First-principles data

formula & space group & theory & bulk modulus B [GPa] & expt. \\
\hline
orthorhombic La2CuScS5 & Pnma, No. 62 & r2SCAN meta-GGA & 83 & - \\
rhombohedral Ba2AuP & R3m, No. 160 & MACE-MPA-0 (machine-learned potential) & 27 & - \\
triclinic C14H12BrNO & P-1, No. 2 & r2SCAN+rVV10 & 13 & - \\
CuGeO3 & P21/c & r2SCAN meta-GGA & 181 & CuGeO3 (Pmma): bulk modulus 40 GPa \\
tetragonal Ca2Cu6P5 & I4/mmm, No. 139 & r2SCAN meta-GGA & 106 & - \\
orthorhombic ZnV2O6 & Pbcn, No. 60 & r2SCAN meta-GGA & 161 & ZnV2O6 (monoclinic ambient phase, C2/m): bulk modulus 129 GPa (300 K, high-pressure synchrotron powder XRD) \\
ZrTiNi4 & Cmmm & MACE-MPA-0 (machine-learned potential) & 137 & - \\
tetragonal Cs2AuBr & P4/mmm, No. 123 & SevenNet-l3i5 (machine-learned potential) & 13 & - \\